r2SCAN+D3 predicts that skutterudite As3Rh has an isotropic shear modulus of 86.0 GPa, an isotropic Young's modulus of 212 GPa, an isotropic Poisson's ratio of 0.235, an elastic constant C11 of 258 GPa, an elastic constant C12 of 71.5 GPa and an elastic constant C13 of 71.5 GPa.
Measurements on CeRu4Sb12 (Im-3) find a C11 of 152 GPa (filled skutterudite, single crystal, 77 K, ultrasonic phase comparison). DFT (r2SCAN) gives CeRu4Sb12 [Im-3] an isotropic shear modulus of 59.1 GPa, an isotropic Young's modulus of 149 GPa, an isotropic Poisson's ratio of 0.259, an elastic constant C11 of 210 GPa, an elastic constant C12 of 50.0 GPa and an elastic constant C13 of 50.0 GPa.
Measurements on CdS (P63mc) find a Young's modulus of 42 GPa and a Poisson's ratio of 0.364 (isotropic average of measured elastic constants). Measurements on CdS (hexagonal, P63mc) find a shear modulus of 15 GPa (293 K, polycrystal average from single-crystal data). MS2 predicts that zinc-blende CdS [F-43m] has an isotropic shear modulus of 17.0 GPa, an isotropic Young's modulus of 46.6 GPa, an isotropic Poisson's ratio of 0.371, an elastic constant C11 of 72.6 GPa, an elastic constant C12 of 54.0 GPa and an elastic constant C13 of 54.0 GPa.
revPBE+D3 gives SmScO3 [Pnma] an isotropic shear modulus of 84.6 GPa, an isotropic Young's modulus of 217 GPa, an isotropic Poisson's ratio of 0.282, an elastic constant C11 of 296 GPa, an elastic constant C12 of 112 GPa and an elastic constant C13 of 124 GPa.
As measured, Ca3Cr2O12Si3 (Ia-3d) has a shear modulus of 92 GPa (uvarovite garnet), a C11 of 304 GPa (uvarovite, garnet, single crystal, 298 K) and a C12 of 91 GPa (uvarovite, garnet, single crystal, 298 K). PBE+U predicts that uvarovite (Ca3Cr2O12Si3) has an isotropic shear modulus of 84.7 GPa, an isotropic Young's modulus of 212 GPa, an isotropic Poisson's ratio of 0.252, an elastic constant C11 of 274 GPa, an elastic constant C12 of 76.5 GPa and an elastic constant C13 of 76.5 GPa.
DFT (PBEsol) gives crednerite CuMnO2 an isotropic shear modulus of 41.0 GPa, an isotropic Young's modulus of 111 GPa, an isotropic Poisson's ratio of 0.350, an elastic constant C11 of 115 GPa, an elastic constant C12 of 61.3 GPa and an elastic constant C13 of 91.0 GPa.
In the lab, AlGdO3 (Pnma) shows a shear modulus of 120 GPa (perovskite, isotropic aggregate). revPBE gives AlGdO3 perovskite an isotropic shear modulus of 104 GPa, an isotropic Young's modulus of 259 GPa, an isotropic Poisson's ratio of 0.252, an elastic constant C11 of 263 GPa, an elastic constant C12 of 114 GPa and an elastic constant C13 of 102 GPa.
When Al2Be3O18Si6 (P6/mcc) is measured, the shear modulus is 78.8 GPa (beryl, single crystal, 298 K), the Poisson's ratio is 0.309 (beryl, single crystal, 298 K, sample of density 2.698 g/cm3, Hill average from single-crystal elastic constants, ultrasonic pulse), the C11 is 278.1 GPa (beryl, single crystal, 298 K), the C12 is 128.9 GPa (hexagonal, single crystal, 298 K) and the C13 is 118.5 GPa (hexagonal, single crystal, 298 K). BLYP gives Al2Be3O18Si6 beryl an isotropic shear modulus of 73.2 GPa, an isotropic Young's modulus of 191 GPa, an isotropic Poisson's ratio of 0.307, an elastic constant C11 of 282 GPa, an elastic constant C12 of 116 GPa and an elastic constant C13 of 107 GPa.
BEEF-vdW gives triclinic CuO4W an isotropic shear modulus of 40.5 GPa, an isotropic Young's modulus of 102 GPa, an isotropic Poisson's ratio of 0.263, an elastic constant C11 of 134 GPa, an elastic constant C12 of 76.1 GPa and an elastic constant C13 of 71.9 GPa.
When F3KNi (Pm-3m) is measured, the shear modulus is 45.6 GPa (VRH average of elastic constants of Rousseau et al.) and the Poisson's ratio is 0.273 (cubic perovskite, 298 K, Hill average of measured single-crystal elastic constants, ultrasonic pulse). B3LYP gives perovskite F3KNi [Pm-3m] an isotropic shear modulus of 41.5 GPa, an isotropic Young's modulus of 106 GPa, an isotropic Poisson's ratio of 0.277, an elastic constant C11 of 145 GPa, an elastic constant C12 of 46.3 GPa and an elastic constant C13 of 46.3 GPa.
Experimentally, AlCTa2 (P63/mmc) has a shear modulus of 121 GPa (polycrystal, experiment), a Young's modulus of 292 GPa (polycrystal, experiment) and a Poisson's ratio of 0.2 (211 MAX phase). revPBE+D3 gives AlCTa2 MAX phase an isotropic shear modulus of 137 GPa, an isotropic Young's modulus of 339 GPa, an isotropic Poisson's ratio of 0.236, an elastic constant C11 of 371 GPa, an elastic constant C12 of 132 GPa and an elastic constant C13 of 140 GPa.